Calculated properties

Crystal	Space group	System	Functional	Remark	Result	measured
CaYS2	P4/mmm	-	DFT-LDA	-	mean density of states in a window of roughly ±0.4 eV centred on EF 0.292 states/eV per atom	-
C8H8Sb2Se2	C2/c, #15	external pressure of 3 GPa	EV93	-	mean density of states in a window of roughly ±0.4 eV centred on EF 0.164 states/eV per atom	-
UPt5	F-43m, #216	-	r2SCAN meta-GGA	doubtful: the cell isn't fully relaxed	mean density of states in a window of roughly ±0.4 eV centred on EF 1.325 states/eV per atom; spin polarisation near the Fermi level 70.52 %; maximum atom-resolved spin moment 1.363 μ_B	-
BaSrAu2Si2	P-6m2, #187	1/1 superlattice	DFT (PBEsol)	-	mean density of states in a window of roughly ±0.4 eV centred on EF 0.611 states/eV per atom	-
full-Heusler HfNi2Sn	-	-	DFT (PBEsol)	-	mean density of states in a window of roughly ±0.4 eV centred on EF 0.521 states/eV per atom	-
MgPtGa3	I4mm	-	r2SCAN meta-GGA	-	mean density of states in a window of roughly ±0.4 eV centred on EF 0.319 states/eV per atom	-
Cu3Sn2Pb	R32, #155	using the Ir3Sn2Pb cell parameters	DFT (PBEsol)	doubtful	mean density of states in a window of roughly ±0.4 eV centred on EF 0.365 states/eV per atom	-
Ti8CN3	P-4m2	S substituting for N (site 1 of 2), 1 in 6	optPBE-vdW	-	mean density of states in a window of roughly ±0.4 eV centred on EF 0.581 states/eV per atom	-
AgMnCdAlO4	I-4, #82	-	PBEsol+U	-	mean density of states in a window of roughly ±0.4 eV centred on EF 0.170 states/eV per atom; spin polarisation near the Fermi level 62.53 %; maximum atom-resolved spin moment 4.576 μ_B	-
Pd4Se7S	P3m1	-	DFT-LDA	-	mean density of states in a window of roughly ±0.4 eV centred on EF 0.403 states/eV per atom	-
NbRh	P4/mmm	Ta substituting for Rh, 1 in 16	optB86b-vdW	-	mean density of states in a window of roughly ±0.4 eV centred on EF 0.813 states/eV per atom	-
MgIr2CoC	P4/mmm	-	DFT-LDA	-	mean density of states in a window of roughly ±0.4 eV centred on EF 0.611 states/eV per atom	-
Ti2Sb	Pnma, #62	-	DFT (PBEsol)	-	mean density of states in a window of roughly ±0.4 eV centred on EF 0.937 states/eV per atom	-
Ti2WCo3Ge3	Amm2, #38	-	DFT-LDA	-	mean density of states in a window of roughly ±0.4 eV centred on EF 0.887 states/eV per atom; maximum atom-resolved spin moment 0.001 μ_B	-
TiCu2Al	P6_3/mmc, #194	Pt_Cu center, 1 of 16 replaced	DFT (PBEsol)	-	mean density of states in a window of roughly ±0.4 eV centred on EF 0.472 states/eV per atom	-
Sc3Si5	P31m, #157	Si_Sc^× center, simulation box of 24 atoms	r²SCAN+D3(BJ)	doubtful: the average over energy may be far from the value at the Fermi level itself, and can even change the other way	mean density of states in a window of roughly ±0.4 eV centred on EF 0.330 states/eV per atom	-
ZrNi3Ge2	P6_3/mmc, #194	Hf_Zr center, 1 of 6 replaced	BLYP	-	mean density of states in a window of roughly ±0.4 eV centred on EF 0.636 states/eV per atom	-
VMoIr10	Imm2, #44	-	SCAN+rVV10	-	mean density of states in a window of roughly ±0.4 eV centred on EF 0.783 states/eV per atom	-
Zr8N3O2	C2/m	-	MS-B86bl	-	mean density of states in a window of roughly ±0.4 eV centred on EF 0.505 states/eV per atom	-
MnPt5	P2/m, #10	-	HSEsol	-	mean density of states in a window of roughly ±0.4 eV centred on EF 0.475 states/eV per atom; spin polarisation near the Fermi level 15.57 %; maximum atom-resolved spin moment 4.307 μ_B	-
RuSi2	P4/mmm	-	SCAN	-	mean density of states in a window of roughly ±0.4 eV centred on EF 0.265 states/eV per atom	-
Y2Ni6AlTl3	C2/m, #12	+3% equibiaxial strain in (100), other strain components zero	vdW-DF-C09	-	mean density of states in a window of roughly ±0.4 eV centred on EF 0.934 states/eV per atom	-
Mg5Ta3N8	R-3m, #166	V_Mg^× center (site 2 of 3), simulation box of 32 atoms	DFT (PBEsol)	-	mean density of states in a window of roughly ±0.4 eV centred on EF 0.012 states/eV per atom	-
L10 NiPt	P4/mmm	-	v2-sregTM	-	mean density of states in a window of roughly ±0.4 eV centred on EF 1.187 states/eV per atom; spin polarisation near the Fermi level -45.05 %; maximum atom-resolved spin moment 0.810 μ_B	Ni0.5Pt0.5 (alloy, Fm-3m): ordered moment 0.28 μB (for Ni, magnetic diffuse neutron scattering)
Ba2AgIrS4	Amm2	2 + 2 superlattice	DFT (PBEsol)	-	mean density of states in a window of roughly ±0.4 eV centred on EF 0.473 states/eV per atom; Voigt–Reuss–Hill shear modulus 21.41 GPa; E_Hill 55.65 GPa; Poisson's ratio (Hill) 0.300; speed of sound (longitudinal, polycrystalline) 3.560 km/s; transverse acoustic velocity vT in polycrystalline form 1.904 km/s	-
hP12-WB2	P6_3/mmc, #194	Sn_W center, 1 of 16 replaced	DFT (PBEsol)	-	mean density of states in a window of roughly ±0.4 eV centred on EF 0.289 states/eV per atom	-
CrCuAl	P4/nmm, #129	Cd_Al center, 1 of 8 replaced	WC	-	mean density of states in a window of roughly ±0.4 eV centred on EF 0.476 states/eV per atom	-
PtNi3Si5	P3m1, #156	V_Ni^× center (next to 1 Pt and 7 Si), simulation box of 36 atoms	r²SCAN-L	-	mean density of states in a window of roughly ±0.4 eV centred on EF 0.315 states/eV per atom	-
HfSe3	P2_1/m, #11	Zr_Hf center, 1 of 8 replaced	r²SCAN+D3(BJ)	-	mean density of states in a window of roughly ±0.4 eV centred on EF 0.079 states/eV per atom	-
Ta4Nb3W	P4/mmm, #123	-	r2SCAN meta-GGA	-	mean density of states in a window of roughly ±0.4 eV centred on EF 1.216 states/eV per atom	-
Ti10Sn7	P-31m, #162	Sc_Ti center (14-fold site), 1 of 20 replaced	r²SCAN+SOC	-	mean density of states in a window of roughly ±0.4 eV centred on EF 0.830 states/eV per atom	-
Ta2MnPd9	P4/mmm	-	r2SCAN meta-GGA	-	mean density of states in a window of roughly ±0.4 eV centred on EF 0.462 states/eV per atom; spin polarisation near the Fermi level 6.88 %; maximum atom-resolved spin moment 4.440 μ_B	-